Simulation summary

When CaSc2FeO6 (space group R-3) is calculated with DFT-HSE06, the calculated bandgap energy is 3.0 eV.

We ran DFT-HSE06 on V2O3 (space group C2/c) and found that its calculated bandgap energy is 2.1 eV. As measured, it has a band gap of 0.6 eV (at an unstated temperature).

We ran GW (G0W0 from PBE) on galena (PbS) (space group No. 225) (+1% equibiaxial strain in (110)) and found that its calculated bandgap energy is 0.7 eV. Experimentally, unstrained PbS (Fm-3m) has a band gap of 0.41 eV (direct).

When ZnCu4Y2Ge3 (space group No. 115) is calculated with DFT-r2SCAN, the calculated bandgap energy is 0.0 eV.

We ran DFT-r2SCAN on CoSc3P2 (space group No. 62) and found that its calculated bandgap energy is 0.0 eV.

When Ca15GaBO48Se15 (space group No. 1) is calculated with r2SCANh, the calculated bandgap energy is 4.8 eV.

We ran DFT-HSE06 on MgBa2Te2F2 (space group No. 115) and found that its calculated bandgap energy is 3.2 eV.

We ran r2SCAN+rVV10 on W2VSe2S4 (space group No. 156) and found that its calculated bandgap energy is 0.1 eV.